r²SCAN+rVV10 gives Fm-3m Pd(111) on P4/mcc NbTe4(100), fit 3 a work of separation of 1.67 J/m², a shortest distance across of 2.49 Å and a contact potential of 0.552 eV.
r²SCAN gives InRh5YAs2 (P4/mmm, #123) a resistivity times mean free path along worst axis of 31.4 ×10⁻¹⁶ Ω m².
r²SCAN predicts that Cs2CaI3Cl (Immm) has a density of 3.679 g/cm³, a mean distance to the nearest neighbour of 3.218 Å, a lattice constant a of 5.395 Å, a lattice constant b of 6.141 Å, a lattice constant c of 19.67 Å and a mean distance from I to its nearest neighbour of 3.132 Å.
r²SCAN predicts that MgGe2O5 (P-1) has an elastic constant (C24) of 11.9 GPa, an elastic constant (C25) of 11.5 GPa, an elastic constant (C26) of -43.6 GPa, an elastic constant (C34) of -11.7 GPa, an elastic constant (C35) of 21.1 GPa and an elastic constant (C36) of -14.3 GPa.
LAK predicts that V_In^0 in GaIn2Te3 (P-3m1, #164) (24-atom host supercell) has a density of states within about 0.4 eV of the Fermi level of 0.369 states/eV per atom.
revPBE+D3 predicts that Al2Be3Si6O18 beryl has a calculated least direct gap of 5.63 eV. In the lab, it shows a band gap of 8.9 eV (single crystal, 300 K, estimate from VUV reflection and luminescence excitation spectra).
r²SCAN gives AlGa9Mg2 (P4/mmm, #123) (remark: metallic, and in good metals electrons carry most of the heat) a bulk over shear modulus of 4.59, a longitudinal sound speed of 3.75 km/s, a transverse sound speed of 1.54 km/s, a mean sound speed of 1.74 km/s, a Debye temperature of 199 K and a minimum lattice thermal conductivity of 0.56 W/(m K).
HISS gives the (010) face of Cd2SeTe (Cm, #8) (8.9 Å thin film) a calculated band gap of 2.55 eV.